Computed values

1. terbium calcium oxyborate (Cm, #8): r²SCAN (remark: 4f levels left out) band gap pressure coefficient 53.5 meV/GPa, computed volumetric deformation potential of the energy gap -5.87 eV, computed change in the smallest direct energy gap per unit volumetric strain -5.87 eV, inverse volume compressibility 110 GPa
2. B2 TiTc (110)/fcc Cu (110), coincidence cell 2: r2SCAN+rVV10 work of separation 3.97 J m-2, shortest nearest-neighbor distance across the interface 2.47 Å, Φ(film) − Φ(substrate) 0.0865 eV
3. C8H6Br2O2 (P2_1/c, #14): r2SCAN+rVV10 electron mass parallel to the b-axis 1.5 m_e, electron effective mass along a direction 13° from [100] 1.5 m_e, me* at 13° from the ab-plane normal 4.5 m_e
4. scheelite-type yttrium orthovanadate (I4_1/a, #88): r²SCAN total magnetic moment per atom 0.0 μB per atom
5. BeB9O13(OH)3 (P1, #1): r²SCAN shear modulus μ 140 GPa, Young's modulus 319 GPa
6. ordered In0.8Al0.2Sb (I-4m2, #119), +2.25% shear strain between [110] and [001]: HISS computed Eg (direct) 1.003 eV, total energy per atom referenced to zero strain 1.903 meV per atom, shearing stress (τ) 0.818 GPa
7. Rb2Ta3S6 (Cmc21): r²SCAN plasma frequency 2.00 eV, root-mean-square Fermi velocity 3.50 ×10⁵ m/s, bulk resistivity × electron mean free path 45.0 ×10⁻¹⁶ Ω m², lowest plasma frequency ωp 0.43 eV, plasma frequency along the direction where it is highest 2.55 eV, ρλ product along the best axis 27.8 ×10⁻¹⁶ Ω m²
8. Ta2W2Cu (C2/m, #12), on the lattice of Ta2W2Mo: PET-MAD-S 1.6 (machine-learned potential) wavenumber of the lowest-lying optical phonon at the Brillouin zone centre (negative if imaginary) 77.29 cm⁻¹
9. Be2SnGeP4 (I-4, #82), at 600 K: r²SCAN 50% quantile of the κL-weighted phonon frequency distribution 68 cm⁻¹, 90% quantile of the κL-weighted phonon frequency distribution 130 cm⁻¹
10. GaAl3P3Sb (Cm, #8), -3% uniaxial strain along [010]: r²SCAN mean atomic volume 22 Å3/atom
11. a-Si40N40O20, platinum atom occupying a silicon site, mean over sites: HSE (remark: this method failed its lab check in oxides; a learned potential made the glass; the carrier often lies away from the defect) (+/0) CTL above the VBM 0.59 eV, (+/0) CTL below the CBM 4.09 eV
12. CsGeSbTe3 (P2_1/m, #11): r2SCAN+rVV10 distance to the convex hull 18 meV per atom, E_coh 2.97 eV per atom, theoretical density 5.18 g/cm3, formation energy with SOC -0.439 eV per atom
13. Ni2FeGeO6 (P1): r2SCAN+U shear modulus μ 93.7 GPa, Young's modulus 245 GPa, Poisson ratio 0.31, theoretical density 5.90 g/cm3, inverse volume compressibility 212 GPa, universal elastic anisotropy (AU) 0.18
14. K3H2GeNO3 (P-1, #2), indium atom occupying a germanium lattice site, 1 in 4: HSE length of lattice vector a 6.406 Å, length of lattice vector b 6.838 Å, c-axis lattice parameter 7.292 Å, ⟨d⟩ from the doped site to its 4 NNs 2.062 Å, relative change in mean atomic volume 2.772 %
15. Sc2FeAg (P4/mmm, #123): r²SCAN near-Fermi-level density of states (DOS, window half-width ≈ 0.2 eV) 0.462 states/eV per atom, Fermi-surface average of vF 5.002 10⁵ m/s
16. monoclinic TlGaSe2 (C2/c): r2SCAN-L ΔEf -0.7 eV per atom
17. sodium bismuth tungstate (I-4, #82): r²SCAN (remark: without LO-TO splitting) top zone-centre optical mode 917 cm⁻¹; vs measured: NaBiW2O8 (alloy, I41/a): highest zone-centre phonon 910 cm⁻¹ (Raman)
18. Ba2AgAu6Si (R-3m): r²SCAN orbital-resolved DOS at EF for Ba 5d (eV⁻¹ per Ba atom) 0.60, orbital-resolved DOS at EF for Ag 4d (eV⁻¹ per Ag atom) 0.066, orbital-resolved DOS at EF for Au 5d (eV⁻¹ per Au atom) 0.070, orbital-resolved DOS at EF for Si 3p (eV⁻¹ per Si atom) 0.31
19. BaMg9Al3 (C2/m, #12): r²SCAN mean net atomic charge of Ba from Bader analysis 0.97 e, mean net atomic charge of Mg from Bader analysis 1.01 e, mean net atomic charge of Al from Bader analysis -3.10 e
20. CaCd2ZnSe4 (R3m), at 2 GPa: GW (G0W0@r2SCAN) computed energy gap 2.0 eV
21. SrMgCuGa2 (Imm2): r²SCAN density of electronic states at εF 0.46 per eV per atom
22. spinel Co3O4 (100)/cubic ZnGa2O4 (100): r2SCAN+rVV10 shortest nearest-neighbor distance across the interface 1.90 Å, interfacial dipole shift -0.51 eV
23. Ti2VIr2CoAl2 (P-4m2, #115), P-4m2 order with 33% unlike pairs: PET-OMat-S (machine-learned potential) total energy with respect to the P-4m2 configuration with 100% unlike-atom pairs 82.63 meV per atom
24. LaGaSe2 (Cm, #8), at 600 K: r2SCAN+rVV10 κL,a 1.1 W/mK, κL along b 1.3 W/mK, lattice thermal conductivity along the c axis 1.3 W/mK
25. Rb(NH3)2Br (C2/c, #15): r2SCAN+rVV10 ΔE(VB1–VB2) 0.16 eV
26. SrRh6Si3As (P-6m2, #187): r²SCAN As 4p orbital occupancy per atom 3.3, centre of gravity of the occupied As 4p states with respect to the Fermi energy -5.70 eV
27. orthorhombic Sr2PdO3 (001)/TiO2 (110) [P4_2/mnm]: r2SCAN+rVV10 work of separation 0.621 J m-2, shortest nearest-neighbor distance across the interface 2.65 Å, interfacial dipole shift -2.09 eV
28. Cu2Ga2SeS3 (C2, #5), selenium-on-sulfur antisite defect, site 4c at 0.25 0.24 0.25, in the growth that favours it most: r2SCAN with HSE06 band edges defect formation enthalpy with the Fermi energy at midgap 0.03 eV
29. MgHg2Se3 (Imm2, #44): r2SCAN+rVV10 mean net atomic charge of Mg from Bader analysis 1.64 e, mean net atomic charge of Hg from Bader analysis 0.44 e, mean net atomic charge of Se from Bader analysis -0.84 e
30. Y2SeS2 (Immm): r2SCAN and r2SCAN+rVV10 electronic contribution to the dielectric constant 5.68, ε_ionic 7.41, n 2.38, Δn 0.134, below-gap reflectance 0.167, electronic polarizability 19.8 Å³ per formula unit
31. KCuCrF6 (P2_1/c, #14): r2SCAN+U and HSE06 position of the strongest infrared absorption band 523 cm⁻¹, maximum IR mode intensity 446 km/mol, total infrared absorption intensity 2272 km/mol, highest infrared-active longitudinal optical mode frequency 643 cm⁻¹
32. Gd3O(CO3)3(OH) (R32): PBEsol ΔSCF, scaled to measurement (remark: in a strongly distorted host) estimated energy of the first Ce³⁺ 4f–5d absorption band 3.50 eV